Simulation summary

Task: estimate the r²SCAN+rVV10 result for a-Zr0.41Hf0.37La0.22O1.89 (remark: a learned potential made the glass).
Answer: vibrational entropy S_vib at 300 K 2.53 k_B per atom and ZPE 64.1 meV/atom

Task: estimate the PBEsol+DMFT result for VTe2 (P-6m2) (-1% biaxial strain in the (0001) plane).
Answer: Sommerfeld constant 20.307 mJ/(mol K²)

Task: estimate the PBEsol+DMFT result for TiCoIrAl (Pmmm) (on the lattice of TiCoNiAl).
Answer: Sommerfeld constant 10.324 mJ/(mol K²)

Task: estimate the PBEsol+DMFT result for ordered Zr0.25Ti0.75Te2 (R-3m) (-0.5% uniaxial strain along [1-100]).
Answer: Sommerfeld constant 2.292 mJ/(mol K²)

Q: What does r²SCAN give for CaZnSi (Pnma)?
A: The energy above hull (E_hull) is 42 meV/atom, the cohesive energy of the solid is 3.23 eV per atom, the total DOS at the Fermi energy is 0.13 per eV per atom, the bare Sommerfeld coefficient is 0.90 mJ/(mol K²) and the density is 3.75 g/cm^3.

Q: What does r²SCAN give for EuFe2As2 (I4/mmm)?
A: The molar heat capacity at constant volume at 50 K is 44.0 J/(mol K), the molar heat capacity at constant volume at 100 K is 83.0 J/(mol K), the molar heat capacity at constant volume at 200 K is 110.5 J/(mol K), the molar heat capacity at constant volume at 298 K is 118.0 J/(mol K), the molar heat capacity at constant volume at 600 K is 123.0 J/(mol K) and the molar heat capacity at constant volume at 1000 K is 124.0 J/(mol K).

Task: estimate the PBEsol+DMFT result for Co4Al3Ge (P4/mmm) (-3% biaxial strain in the (001) plane, other dimensions held).
Answer: Sommerfeld constant 22.680 mJ/(mol K²)

Task: estimate the r²SCAN result for LaAs2P3 (P21/m).
Answer: vibrational contribution to the entropy at 50 K 24.6 J/(mol K), vibrational contribution to the entropy at 100 K 66.6 J/(mol K), vibrational contribution to the entropy at 200 K 136.8 J/(mol K), vibrational contribution to the entropy at 298 K 187.8 J/(mol K), vibrational contribution to the entropy at 600 K 286.8 J/(mol K) and vibrational contribution to the entropy at 1000 K 361.8 J/(mol K)

Q: What does r²SCAN give for Zr3Co2Al5 (P4/mbm)?
A: The energy above hull (E_hull) is 10 meV/atom, the cohesive energy of the solid is 5.01 eV per atom, the total DOS at the Fermi energy is 0.46 per eV per atom, the bare Sommerfeld coefficient is 10.9 mJ/(mol K²) and the density is 5.41 g/cm^3.

Q: What does harmonic phonons in HSE06 (as a correction to r²SCAN's) give for PbMg2O4 (Fd-3m)?
A: The ω_upper/ω_lower of the lowest phonon gap (HSE06, 1 if none) is 1.13, the HSE06 zero-point energy is 67.1 meV/atom, the S_vib (298 K, HSE06) is 126.7 J/(mol K) and the isochoric phonon heat capacity at 298 K (harmonic, HSE06 hybrid functional) is 133.7 J/(mol K).

Q: What does r²SCAN give for Sc8Se (P-62m)?
A: The energy above hull (E_hull) is 12 meV/atom, the cohesive energy of the solid is 4.26 eV per atom, the total DOS at the Fermi energy is 1.09 per eV per atom, the bare Sommerfeld coefficient is 23.04 mJ/(mol K²) and the density is 3.47 g/cm^3.

Q: What does r²SCAN give for Co3Sn2S2 (R-3m)?
A: The energy above hull (E_hull) is 20 meV/atom, the cohesive energy of the solid is 4.09 eV per atom, the total DOS at the Fermi energy is 0.25 per eV per atom, the bare Sommerfeld coefficient is 4.13 mJ/(mol K²), the density is 7.36 g/cm^3 and the ΔE_f with SOC is -0.284 eV per atom.
In the lab, Co3Sn2S2 (R-3m) shows a Sommerfeld coefficient of 10.99 mJ/(mol K²) (at low temperatures, from the heat capacity, on a single crystal) and a density of 7.25 g/cm³ (rhombohedral, 298 K, calculated from X-ray cell).